Simulation summary

HfFe<sub>2</sub>Si<sub>2</sub> [No. 57]; r2SCAN; site magnetic moment (max.) 2.11 μB; volume magnetization μ<sub>0M</sub> 0.00 T; magnitude of the spin polarization at the Fermi level 0.00 %; lowest energy among non-FM spin configurations, referenced to FM -57 meV per magnetic atom
ZnBr<sub>2</sub> [No. 142]; r2SCAN+rVV10; bulk elastic modulus 14 GPa
HfSiS [No. 129]; r2SCAN; pressure shift rate of the highest-frequency vibrational mode 5.4 cm-1/GPa; γ<sub>i</sub> of the highest-frequency mode 2.10; lowest Grüneisen parameter among modes from 50 cm-1 upward 0.81; B<sub>0</sub> 140 GPa
Y<sub>3</sub>NS<sub>3</sub> [No. 62]; r2SCAN; rigidity modulus 37.5 GPa; Young's modulus 96.1 GPa; Poisson's ratio (μ) 0.28; crystallographic density D<sub>x</sub> 4.25 g/cm³; bulk modulus B 72.3 GPa; universal anisotropic index 0.57
Bi (01-12)/1L-h-BN; r2SCAN+rVV10; unrelaxed W<sub>sep</sub> 0.275 J/m^2; interfacial separation d<sub>int</sub> 3.675 Å; contact work function 4.185 eV; vacuum level (VL) shift due to the added sheet -0.315 eV
NiSeS [P213]; r2SCAN; splitting between the top valence band and the next same-spin band 0.03 eV
Sc<sub>3</sub>AgC [No. 140]; r2SCAN; ρ × λ (worst axis) 23.7 ×10⁻¹⁶ Ω m²; spin polarization of the current 6 %
ZrP<sub>2</sub>O<sub>7</sub> [No. 14]; r2SCAN; mean net atomic charge of Zr from Bader analysis 2.85 e; mean net atomic charge of P from Bader analysis 3.92 e; mean net atomic charge of O from Bader analysis -1.53 e
C<sub>5</sub>H<sub>3</sub>I<sub>2</sub>N [No. 42]; r2SCAN+rVV10; cell volume per atom 15.8 A^3/atom [lab value: volume 16.30 Å³/atom (148 K, diffraction)]
Cs<sub>2</sub>CuNbTe<sub>4</sub> [No. 5]; r2SCAN; lattice thermal conductivity κ<sub>a</sub> at room temperature from r2SCAN BTE calculations 0.38 W m⁻¹ K⁻¹; κ<sub>lat</sub>,b (300 K, BTE, r2SCAN) 0.21 W m⁻¹ K⁻¹; c-axis lattice thermal conductivity at room temperature from the Boltzmann transport equation with r2SCAN 0.87 W m⁻¹ K⁻¹; mean free path above which phonons carry half of the heat at room temperature (Boltzmann transport, r²SCAN) 11.5 nm; isotopically pure average lattice thermal conductivity at room temperature (r2SCAN, BTE) 0.48 W m⁻¹ K⁻¹; τ<sub>4ph</sub>⁻¹/τ<sub>tot</sub>⁻¹ for heat-carrying modes (r2SCAN-BTE, T = 300 K) 15.1 %
γ-CuTi-type TiAg; HSEsol; cell volume per atom 16.7 A^3/atom [lab value: TiAg (P4/mmm): volume 17.17 Å³/atom (diffraction)]
TlV<sub>2</sub>Cl<sub>8</sub> [No. 12]; r2SCAN+U+rVV10; elastic stiffness constant C<sub>46</sub> -3.0 GPa
Sr<sub>2</sub>Au<sub>5</sub>Ga<sub>3</sub> [No. 115]; r2SCAN; shortest Au–Ga bond length 2.49 Å; nearest-neighbour spacing d(Ga–Ga) 2.61 Å; nearest-neighbour spacing d(Au–Au) 2.81 Å; shortest Sr–Au bond length 3.25 Å
La<sub>3</sub>Cu<sub>2</sub>Al<sub>4</sub> [No. 12]; r2SCAN; electric field gradient V<sub>zz</sub> at Cu 1.62 ×10²¹ V/m²; asymmetry parameter of the electric field gradient at Cu 0.15; magnitude of e²qQ/h at the Cu site 8.61 MHz; highest pure quadrupole resonance frequency of copper 4.32 MHz
Ru [No. 194]; r2SCAN; free-carrier plasma frequency 8.5 eV; root-mean-square Fermi velocity 0.60 ×10⁶ m/s; DOS at E<sub>F</sub> summed over both spin channels 1.05 per eV per atom; λ 0.89; transport electron-phonon coupling constant 0.96; phonon energy at 50% of the integrated transport EPC strength λ<sub>tr</sub> 18 meV [lab value: Ru (hcp, P63/mmc): electron–phonon coupling constant 0.47]
Y<sub>2</sub>BiAs [No. 166]; r2SCAN+rVV10; E<sub>F</sub>-referenced center of mass of the occupied As 4s partial DOS -10.73 eV; As 4p electron count per atom (filled states) 4.0; E<sub>F</sub>-referenced center of mass of the occupied As 4p partial DOS -2.72 eV